Calculated properties

tetragonal AgCuHgSiS4 (space group No. 82) / r²SCAN / mean atomic volume: 20.7 Å^3/atom
rhombohedral Sc2HfVO6 (space group No. 146) / r²SCAN+U / mean atomic volume: 11.8 Å^3/atom
rhombohedral ReFe5Ni (space group No. 160) / MACE-MPA-0 (machine-learned potential) / mean atomic volume: 12.3 Å^3/atom
tetragonal VMo (space group No. 129) / GGA-PBEsol / mean atomic volume: 14.1 Å^3/atom
hafnium tin carbide MAX phase / r²SCAN / mean atomic volume: 17.3 Å^3/atom
cubic Sr2ScCuO6 (space group No. 225) / r²SCAN / mean atomic volume: 12.1 Å^3/atom
rutile vanadium dioxide, uniaxially strained by +0.75% along [110] / MACE-MPA-0 (machine-learned potential) / mean atomic volume: 10.4 Å^3/atom; vs lab value: unstrained VO2 (P42/mnm): volume = 9.77 Å³/atom (diffraction)
tetragonal ordered Zr0.5Ti0.5Nb2Cd (space group No. 115), SL with (m, n) = (1, 1) / SevenNet-l3i5 (machine-learned potential) / mean atomic volume: 19.3 Å^3/atom
CsNpSeF2 (space group Cmcm) / r²SCAN+rVV10 / mean atomic volume: 25.7 Å^3/atom
monoclinic NiCo2Se4 (space group C2/m) / r²SCAN / mean atomic volume: 16.4 Å^3/atom
orthorhombic CeOs2B2 (space group No. 70) / r²SCAN / mean atomic volume: 14.9 Å^3/atom
A15 V3Co, (110) in-plane biaxial strain of +2% / GGA-PBEsol / mean atomic volume: 12.4 Å^3/atom
trigonal CdSb2 (space group No. 164) / PET-MAD-S 1.6 (machine-learned potential) / mean atomic volume: 28.0 Å^3/atom
orthorhombic Ti2Co3Ir3 (space group No. 47) / r²SCAN / mean atomic volume: 13.2 Å^3/atom
tetragonal Mg2ZrCu (space group No. 139) / GGA-PBEsol / mean atomic volume: 18.8 Å^3/atom
tetragonal Y2RhPt3Al4 (space group No. 115) / r²SCAN / mean atomic volume: 18.1 Å^3/atom